Q: What does PET-OMAD-S (machine-learned potential) give for PbAlGeH (P3m1, no. 156)?
A: The lowest Γ-point phonon frequency excluding acoustic modes (imaginary reported as negative) is 17.31 1/cm.

Task: estimate the SevenNet-0 (machine-learned potential) result for Ru11Rh (Pmm2).
Answer: lowest Γ-point phonon frequency excluding acoustic modes (imaginary reported as negative) -107.2 1/cm

Q: What does LDA give for half-Heusler MgCuSn?
A: The lowest Γ-point phonon frequency excluding acoustic modes (imaginary reported as negative) is 170.2 1/cm.

Q: What does PBEsol give for Hg3STe2 (I-4m2)?
A: The lowest Γ-point phonon frequency excluding acoustic modes (imaginary reported as negative) is 15.21 1/cm.

Q: What does PBEsol give for VNbCN (P3m1)?
A: The lowest Γ-point phonon frequency excluding acoustic modes (imaginary reported as negative) is 200.6 1/cm, the phonon-limited basal-plane resistivity at 300 K is 21.83 micro-ohm cm, the ρ$_{ph}$(300 K) along c is 24.20 micro-ohm cm, the electron-phonon interaction constant lambda is 0.497 and the electron MFP at 300 K is 4.895 nm.

Q: What does SevenNet-0 (machine-learned potential) give for Au$_{2}$PtSn (Fm-3m, no. 225)?
A: The lowest Γ-point phonon frequency excluding acoustic modes (imaginary reported as negative) is 38.22 1/cm.

Task: estimate the PBEsol result for w-boron nitride.
Answer: lowest Γ-point phonon frequency excluding acoustic modes (imaginary reported as negative) 468.0 1/cm, mean κ$_{lat}$ (T = 300 K) 714.3 W/m-K, phonon thermal conductivity perpendicular to the c-axis at 300 K 728.6 W/m-K, c-axis κ$_{lat}$ at 300 K 685.8 W/m-K and average κ$_{L}$ at 300 K (isotopically pure) 1329 W/m-K
As measured, BN (h-BN, P63/mmc) has a thermal conductivity of 390 W/(m K) (in the basal plane, 298 K). As measured, BN (hexagonal (α-BN), P63/mmc) has a thermal conductivity of 2.9 W/(m K) (along c). As measured, BN (zincblende, F-43m) has a thermal conductivity of 760 W/(m K) (298 K).

Task: estimate the PBEsol result for AlBN$_{2}$ (R3m, no. 160) (+0.5% uniaxial strain along [0001]).
Answer: lowest Γ-point phonon frequency excluding acoustic modes (imaginary reported as negative) 300.9 1/cm, mean κ$_{lat}$ (T = 300 K) 32.77 W/m-K, phonon thermal conductivity perpendicular to the c-axis at 300 K 29.54 W/m-K and average κ$_{L}$ at 300 K (isotopically pure) 33.17 W/m-K

Q: What does PBEsol give for BaMg$_{2}$P$_{2}$ (P-3m1, no. 164)?
A: The lowest Γ-point phonon frequency excluding acoustic modes (imaginary reported as negative) is 106.6 1/cm, the mean κ$_{lat}$ (T = 300 K) is 5.897 W/m-K, the phonon thermal conductivity perpendicular to the c-axis at 300 K is 6.336 W/m-K, the c-axis κ$_{lat}$ at 300 K is 5.020 W/m-K and the average κ$_{L}$ at 300 K (isotopically pure) is 5.977 W/m-K.

Task: estimate the MACE-MPA-0 (machine-learned potential) result for LiAg7 (Fm-3m).
Answer: lowest Γ-point phonon frequency excluding acoustic modes (imaginary reported as negative) 56.22 1/cm

Q: What does SevenNet-0 (machine-learned potential) give for HfMoVC$_{2}$ (R3m, no. 160)?
A: The lowest Γ-point phonon frequency excluding acoustic modes (imaginary reported as negative) is 94.01 1/cm.

Task: estimate the PBEsol result for Y$_{2}$ScAlO$_{6}$ (P-6m2, no. 187) (+1% biaxial strain in the (0001) plane, other dimensions held).
Answer: lowest Γ-point phonon frequency excluding acoustic modes (imaginary reported as negative) 101.2 1/cm

Q: What does PET-OMAD-S (machine-learned potential) give for AuSn$_{3}$ (Pm-3m, no. 221)?
A: The lowest Γ-point phonon frequency excluding acoustic modes (imaginary reported as negative) is -26.20 1/cm.

Task: estimate the MACE-MPA-0 (machine-learned potential) result for NiIn2 (I4/mcm).
Answer: lowest Γ-point phonon frequency excluding acoustic modes (imaginary reported as negative) 82.12 1/cm

Task: estimate the PET-OMAD-S (machine-learned potential) result for In$_{2}$Ga$_{3}$AlP$_{6}$ (Cm, no. 8).
Answer: lowest Γ-point phonon frequency excluding acoustic modes (imaginary reported as negative) 52.96 1/cm

Q: What does vdW-DF-C09 give for NaPCO (R3m, no. 160)?
A: The lowest Γ-point phonon frequency excluding acoustic modes (imaginary reported as negative) is 85.46 1/cm.

Task: estimate the r²SCAN result for HfIr$_{3}$ (Pm-3m, no. 221) (+2.4% biaxial strain in the (001) plane, other dimensions held).
Answer: lowest Γ-point phonon frequency excluding acoustic modes (imaginary reported as negative) 115.2 1/cm

Q: What does CHGNet 0.3.0 (machine-learned potential) give for hcp Ag (P63/mmc) (+3% uniaxial strain along [1-100], other dimensions held)?
A: The lowest Γ-point phonon frequency excluding acoustic modes (imaginary reported as negative) is 52.42 1/cm.

Q: What does PBEsol give for B2 PdCu (Pm-3m, no. 221) (+2% uniaxial strain along [110])?
A: The lowest Γ-point phonon frequency excluding acoustic modes (imaginary reported as negative) is 214.1 1/cm, the electron-phonon interaction constant lambda is 0.117 and the electron MFP at 300 K is 26.94 nm.

Q: What does MACE-MPA-0 (machine-learned potential) give for LaIn$_{3}$ (Pm-3m, no. 221)?
A: The lowest Γ-point phonon frequency excluding acoustic modes (imaginary reported as negative) is 66.76 1/cm.

Task: estimate the r²SCAN result for Pd$_{2}$CuSb (P3m1, no. 156).
Answer: lowest Γ-point phonon frequency excluding acoustic modes (imaginary reported as negative) 66.27 1/cm

Task: estimate the PBEsol result for cubic silver(I) oxide (at 6 GPa).
Answer: lowest Γ-point phonon frequency excluding acoustic modes (imaginary reported as negative) 41.83 1/cm

Q: What does rigid-ion Morse (force field) give for aluminum oxide (R3m, no. 160) (-1.2% uniaxial strain along [0001])?
A: The lowest Γ-point phonon frequency excluding acoustic modes (imaginary reported as negative) is 218.0 1/cm.

Q: What does PBEsol give for marcasite-type FeSe2 (Pnnm)?
A: The lowest Γ-point phonon frequency excluding acoustic modes (imaginary reported as negative) is 149.5 1/cm, the mean κ$_{lat}$ (T = 300 K) is 30.34 W/m-K and the average κ$_{L}$ at 300 K (isotopically pure) is 36.13 W/m-K.
Measurements on FeSe2 (Pnnm) find a thermal conductivity of 7.96 W/(m K) (polycrystal, 99.7% dense, 300 K, less the electrons' part, laser flash).

Task: estimate the PET-OMat-S (machine-learned potential) result for Hf$_{3}$SiN$_{4}$ (Pm-3m, no. 221).
Answer: lowest Γ-point phonon frequency excluding acoustic modes (imaginary reported as negative) -421.1 1/cm

Q: What does PBEsol give for GeSnO4 (Cmmm) (+1.5% uniaxial strain along [010])?
A: The lowest Γ-point phonon frequency excluding acoustic modes (imaginary reported as negative) is 118.7 1/cm.

Task: estimate the r²SCAN result for Ti$_{2}$RuMo (P4/mmm, no. 123).
Answer: lowest Γ-point phonon frequency excluding acoustic modes (imaginary reported as negative) 147.9 1/cm, phonon-limited basal-plane resistivity at 300 K 11.05 micro-ohm cm, ρ$_{ph}$(300 K) along c 12.92 micro-ohm cm, electron-phonon interaction constant lambda 0.478 and electron MFP at 300 K 6.892 nm

Q: What does PBEsol give for TiSi2C3 (P3m1) (-1.5% biaxial strain in the (0001) plane)?
A: The lowest Γ-point phonon frequency excluding acoustic modes (imaginary reported as negative) is 117.5 1/cm, the mean κ$_{lat}$ (T = 300 K) is 116.3 W/m-K, the phonon thermal conductivity perpendicular to the c-axis at 300 K is 150.0 W/m-K, the c-axis κ$_{lat}$ at 300 K is 48.72 W/m-K and the average κ$_{L}$ at 300 K (isotopically pure) is 131.0 W/m-K.

Q: What does PET-OMat-S+D3(BJ) (machine-learned potential) give for beryllium molybdate (F-43m, no. 216)?
A: The lowest Γ-point phonon frequency excluding acoustic modes (imaginary reported as negative) is 14.55 1/cm.

Task: estimate the PBEsol result for zinc-blende InP (F-43m) (-0.75% biaxial strain in the (001) plane).
Answer: lowest Γ-point phonon frequency excluding acoustic modes (imaginary reported as negative) 297.3 1/cm, mean κ$_{lat}$ (T = 300 K) 66.76 W/m-K, phonon thermal conductivity perpendicular to the c-axis at 300 K 65.92 W/m-K, c-axis κ$_{lat}$ at 300 K 68.45 W/m-K and average κ$_{L}$ at 300 K (isotopically pure) 67.52 W/m-K
Experimentally, InP (F-43m) has a thermal conductivity of 0.68 W/(cm K), or 68 W/(m K) (300 K, n-type). Experimentally, unstrained InP (cubic, F-43m) has a thermal conductivity of 70 W/(m K). Experimentally, unstrained InP (zincblende, F-43m) has a thermal conductivity of 68 W/(m K) (298 K).

Q: What does PBEsol give for GaAuPdSn (P3m1, no. 156)?
A: The lowest Γ-point phonon frequency excluding acoustic modes (imaginary reported as negative) is 75.54 1/cm.

Task: estimate the PBEsol result for HfZrC$_{2}$ (R-3m, no. 166).
Answer: lowest Γ-point phonon frequency excluding acoustic modes (imaginary reported as negative) 165.5 1/cm, phonon-limited basal-plane resistivity at 300 K 15.41 micro-ohm cm, ρ$_{ph}$(300 K) along c 15.14 micro-ohm cm, electron-phonon interaction constant lambda 0.176 and electron MFP at 300 K 22.55 nm